tetragonal Br8CrLi6 in I4/mmm, no. 139
functional: r2SCAN+U shifted to the HSE06 gap
calculated onset–gap separation (E_onset − E_gap): 0.17 eV
optical absorption edge at 10 μm⁻¹ (direct transitions only): 6.05 eV
direct-transition absorption coefficient α(589 nm): 0.00 per μm
photovoltaic efficiency limit of a 0.5 μm film from direct optical transitions: 4.7 %

BeS(110) [F-43m] on a MoO3(100) [Pnma] substrate
functional: r2SCAN+rVV10
ideal work of separation (W_sep): 0.09 J/m2
smallest cross-interface atomic separation: 1.67 Å
interface dipole Δ: 0.07 eV

rhombohedral AsISr2 in R-3m, no. 166, +1.5% uniaxial deformation along [1-100]
functional: hybrid DFT (HSE06)
a-axis length: 4.666 Å
unit-cell edge length c: 23.49 Å
density: 4.278 g/cm^3
nearest-neighbor distance averaged over all atoms: 3.209 Å
smallest first-neighbour distance of iodine: 3.572 Å
maximum first-shell I–neighbour separation r_max: 3.597 Å

monoclinic Au2InPd8 in C2/m, no. 12
functional: DFT (r2SCAN)
real permittivity ε′ at 633 nm: -10
imaginary part of the dielectric constant at a wavelength of 633 nm: 18

orthorhombic Nb3Ta2W3 in Immm, no. 71
functional: DFT (r2SCAN)
real permittivity ε′ at 633 nm: -2.5
imaginary part of the dielectric constant at a wavelength of 633 nm: 22

(011) orthorhombic Bi2MgSn2 surface in Cmc21, no. 36
functional: DFT (r2SCAN)
surface energy σ: 0.30 J/m2

YSc2HfP4 in P2/m
functional: DFT (r2SCAN)
K0: 110 GPa

triclinic CuF6U in P-1, no. 2
functional: r2SCAN+U
energy above the convex hull: 61 meV/atom
density: 5.69 g/cm^3

cubic Ag3TaTe4 in P-43m, no. 215
functional: r2SCAN+rVV10
F_vib including zero-point energy at 50 K: 19 meV/atom
F_vib including zero-point energy at 100 K: 11 meV/atom
F_vib including zero-point energy at 200 K: -19 meV/atom
F_vib including zero-point energy at 298 K: -61 meV/atom
F_vib including zero-point energy at 600 K: -233 meV/atom
F_vib including zero-point energy at 1000 K: -521 meV/atom

HfMn2Sb2 in I4/mmm
functional: hybrid DFT (HSE06)
net magnetization: 1.69 Bohr magnetons per atom

Ca2Cu3InGe4 in P-4m2
functional: DFT (r2SCAN)
K0: 79 GPa

rock-salt ClRb in Fm-3m, no. 225
functional: revPBE
a-axis length: 6.881 Å
experiment: a = 6.57 Å (NaCl structure)

α-Cl2Zn
functional: G0W0@r2SCAN (with r2SCAN's spin-orbit coupling added)
calculated spin-orbit-corrected G0W0 minimum direct gap: 6.86 eV
calculated Eg,dir − Eg (G0W0+SOC): 0.00 eV

BaCu2(TeO3)2Cl2 in P21
functional: r2SCAN and HSE06
remark: signs depend on the cell's orientation
piezoelectric strain coefficient d14: -0.3 pC/N
piezoelectric strain coefficient d16: 4.8 pC/N
piezoelectric strain coefficient d21: 1.1 pC/N
piezoelectric strain coefficient d22: 0.4 pC/N
piezoelectric strain coefficient d23: 0.5 pC/N
piezoelectric strain coefficient d25: 0.5 pC/N

cubic MgNiRhSb in F-43m, no. 216
functional: DFT (r2SCAN)
CIELAB lightness: 71
CIELAB a*: -2
CIE b*: -8
CIELAB chroma C*: 9

monoclinic Li2S6SiTl2 in Cc, no. 9
functional: DFT (PBEsol)
calculated band-gap energy: 1.26 eV

orthorhombic CdPSbSn in I212121, no. 24
functional: DFT (r2SCAN)
calculated direct gap Eg^dir: 0.05 eV

Ba3V2O8 in R-3m
functional: hybrid DFT (HSE06)
calculated band-gap energy: 5.47 eV
experiment: band gap 3.57 eV (powder, UV-vis diffuse reflectance)

tetragonal Au5LaSc4 in P4/mmm, no. 123
functional: DFT (r2SCAN)
5d-projected electron count per La site in the occupied bands: 2.4
occupied La 5d band center relative to the Fermi level: -2.05 eV
4f-projected electron count per La site in the occupied bands: 0.2
occupied La 4f band center relative to the Fermi level: -1.76 eV
3d-projected electron count per Sc site in the occupied bands: 1.8
occupied Sc 3d band center relative to the Fermi level: -2.48 eV

Ba2Cd2As3 in C2/m, Zn substituting for Cd (site 2 of 2), 1 in 12
functional: N12
remark: doubtful: it includes the strain energy of another functional's geometry
substitution energy: 0.01 eV

trigonal AsCsO6Te in P312, no. 149
functional: r2SCAN shifted to the HSE06 gap
optical absorption edge at 1 μm⁻¹ (direct transitions only): 5.37 eV
calculated onset–gap separation (E_onset − E_gap): 0.57 eV
optical absorption edge at 10 μm⁻¹ (direct transitions only): 5.66 eV
direct-transition absorption coefficient α(589 nm): 0.00 per μm
photovoltaic efficiency limit of a 0.5 μm film from direct optical transitions: 0.0 %

monoclinic Mn2O8Pd3 in C2/m, no. 12
functional: hybrid DFT (HSE06)
calculated direct gap Eg^dir: 2.16 eV

PbCdSnS3 in Imm2
functional: DFT (r2SCAN)
calculated minimum direct energy gap: 1.100 eV

Ba2SrTeO6 in R-3, K on Ba's site
functional: DD-RSH-CAM
remark: further charges may be stable
acceptor level (-/0) above Ev: 1.81 eV
acceptor level (-/0) below Ec: 5.18 eV

orthorhombic GePtTe in Pca21, no. 29
functional: DFT (r2SCAN)
44 component of the elastic stiffness tensor in Voigt notation: 58.1 GPa
55 component of the elastic stiffness tensor in Voigt notation: 64.7 GPa
66 component of the elastic stiffness tensor in Voigt notation: 58.7 GPa

rhombohedral Cs3PuSe8Y3 in R-3m, no. 166
functional: r2SCAN+rVV10
energy above the convex hull: 24 meV/atom
cohesion energy: 4.66 eV atom⁻¹
density: 5.02 g/cm^3
ΔEf with SOC: -1.955 eV atom⁻¹

hexagonal CuGd3S7Si in P63, no. 173
functional: r2SCAN and HSE06
maximum thickness-shear electromechanical coupling coefficient k²: 10.5 %
largest thin-film piezoelectric coefficient e31,f: 1.07 C/m2
energy harvesting figure of merit in the optimum orientation: 7.0 GPa

RuO2(110) [P42/mnm] on a SnF3(100) [Fm-3m] substrate
functional: r2SCAN+rVV10
remark: this method failed a lab check: work of separation
ideal work of separation (W_sep): 0.88 J/m2

Nd2(C3H2O6)3·6H2O in R32
functional: hybrid DFT (HSE06)
remark: 4f levels left out
calculated monolayer energy gap: 5.90 eV

tetragonal MoNb5 in P4/mmm, no. 123
functional: DFT (PBEsol)
lowest zone-center optical phonon frequency (negative if imaginary): 57.08 cm⁻¹
ρab (phonon-limited, 300 K): 13.32 micro-ohm cm
ρc (phonon-limited, 300 K): 16.17 micro-ohm cm
electron-phonon coupling parameter: 0.830
electronic mean free path at T = 300 K: 4.235 nm

orthorhombic HfTa5 in Cmmm, no. 65
functional: DFT (r2SCAN)
interband part of Im ε(ω) at a photon energy of 3 eV: 13
interband part of Im ε(ω) at a photon energy of 5 eV: 14

rhombohedral Bi3LuO6 in R-3, no. 148, point defect Bi_Lu, site 3a: 0 0 0
functional: r2SCAN with HSE06 band edges
remark: further charges may be stable
zero-phonon transition energy for electron capture by the q = +2 defect: 2.02 eV
reorganization energy for electron capture by the q = +2 defect: 1.06 eV
mean energy of the phonons coupled to electron capture by a center of charge +2: 60 meV
lower bound on the HR factor for electron capture at charge +2: 17.8